1. CrN2H2 (space group #194): r2SCAN+rVV10 calculated least direct gap 1.36 eV
2. Bi7O5F11 (space group #5): DFT (LDA) calculated least direct gap 3.94 eV; vs measured: band gap 4.05 eV (UV-vis diffuse reflectance)
3. PbPa2O6 (space group #162): r2SCAN+rVV10 calculated least direct gap 2.84 eV
4. SrCo4O8 (space group R-3m): hybrid DFT (HSE06) calculated least direct gap 2.24 eV
5. Tb6TcO12 (space group #148): DFT (r2SCAN) (remark: 4f levels left out) calculated least direct gap 0.34 eV
6. LaZn3As3 (space group #62): hybrid DFT (HSE06) calculated least direct gap 0.58 eV
7. CdZnBe3S5 (space group #1): hybrid DFT (HSE06) calculated least direct gap 4.48 eV
8. Ag2HgGeTe2Se2 (space group #5): hybrid DFT (HSE06) calculated least direct gap 0.58 eV
9. indium germanate (space group #14): hybrid DFT (HSE06) calculated least direct gap 3.77 eV; vs measured: In2Ge2O7 (C2/m): band gap 4.43 eV
10. BaSbO3 (space group #148): hybrid DFT (HSE06) calculated least direct gap 2.72 eV; vs measured: BaSbO3 (breathing-distorted cubic perovskite, Fm-3m): smallest direct gap 2.54 eV (powder, 300 K, diffuse reflectance spectroscopy)
11. NaBaCrH6 (space group #216): DFT (r2SCAN) calculated least direct gap 3.21 eV
12. BaZrN2 (space group #129): r2SCANh calculated least direct gap 2.10 eV, calculated band gap with spin-orbit coupling 2.05 eV, density 5.86 g/cm³, energy above competing phases -139 meV/atom; vs measured: smallest direct gap 1.99 eV (298 K, diffuse reflectance), band gap 1.97 eV (polycrystal, optical absorption edge)
13. GdCmZr2O7 (space group #74): hybrid DFT (HSE06) calculated least direct gap 4.44 eV, calculated band gap with spin-orbit coupling 3.88 eV
14. KMoTeO6 (space group #163): hybrid DFT (HSE06) calculated least direct gap 2.11 eV
15. Ce4ZrO10 (space group #166): DFT (r2SCAN) calculated least direct gap 2.07 eV
16. CmH2I (space group #166): hybrid DFT (HSE06) calculated least direct gap 3.00 eV, calculated band gap with spin-orbit coupling 2.42 eV